Calculated properties

[r2SCAN+rVV10] monoclinic C₁₀H₂F₄ (space group #14): electron DOS mass m_de = 11 m_e, effective conduction band density of states (300 K) = 9.1e+20 cm^-3, CB1–CB2 separation = 0.00 eV, hole effective mass m_p* = 4.0 m_e, hole density-of-states effective mass = 3.9 m_e, effective density of states for holes at T = 300 K = 1.9e+20 cm^-3
[DFT-r2SCAN] Sr2NiZnN (space group P4/mmm): elastic shear modulus = 32.5 GPa, Young's modulus = 82.8 GPa, Poisson's ratio = 0.27, calculated density = 4.94 g/cm3, bulk modulus (K) = 58.6 GPa, universal elastic anisotropy (A_U) = 1.8
[r2SCAN+rVV10] monoclinic Ca₄SbAsBr₂ (space group #10): energy spacing of the two uppermost valence bands = 0.14 eV
[DFT-HSE06] rhombohedral InCdSbS (space group #160): calculated band gap = 0.3 eV
[r2SCAN shifted to the HSE06 gap] monoclinic IrRhLi₄O₆ (space group #5): static refractive index n(0) = 3.05, ε_inf = 9.31, birefringence Δn at long wavelengths = 1.271, Δn(589 nm) = 0.243, photon energy hν at the 1 per micron onset of direct absorption = 1.23 eV, calculated excess of the optical onset over the energy gap = 0.11 eV
[DFT-r2SCAN] tetragonal PdRuTi₂ (space group #123): volume-specific absorption cross-section σ_abs/V of a small sphere in H₂O (400–700 nm) = 9.2 μm²/μm³, volume-specific absorption cross-section σ_abs/V of a small sphere in H₂O (700–1350 nm) = 7.0 μm²/μm³
[r2SCAN+rVV10] PtSe2 (space group P21/c): atomic volume = 22 A^3/atom [experiment: PtSe2 (P-3m1): volume 20.18 Å³/atom (diffraction)]
[r2SCAN with HSE06 band edges] TaN/CdTe(001) interface (remark: this method failed a lab check: a barrier's change between two contacts on one III–V crystal; this method failed a lab check: a barrier's change between two nitrides or other such compounds on Si or Ge): electron injection barrier = 0.413 eV, hole injection barrier = 0.830 eV